[PET-OMat-S (machine-learned potential)] LaTaO4 (space group I41/a), at 15 GPa: volume = 12.8 Å³/atom; vs lab value: LaTaO4 (Cmc21) at ambient pressure: volume = 13.63 Å³/atom (diffraction)
[DFT-r2SCAN] orthorhombic Sc3IrZn (space group Cmcm): states at Fermi level with spin-orbit coupling = 0.45 per eV per atom, cohesive energy with spin-orbit coupling = 4.59 eV/atom
[mBEEF] rhombohedral Cs2SrSe2O8 (space group R-3m): mean electron mass = 0.56 m_e
[DFT-r2SCAN] orthorhombic LaAu5Ga2 (space group Immm): absorption of a small sphere in water (400 to 700 nm) = 23 μm²/μm³, absorption of a small sphere in water (700 to 1350 nm) = 4.0 μm²/μm³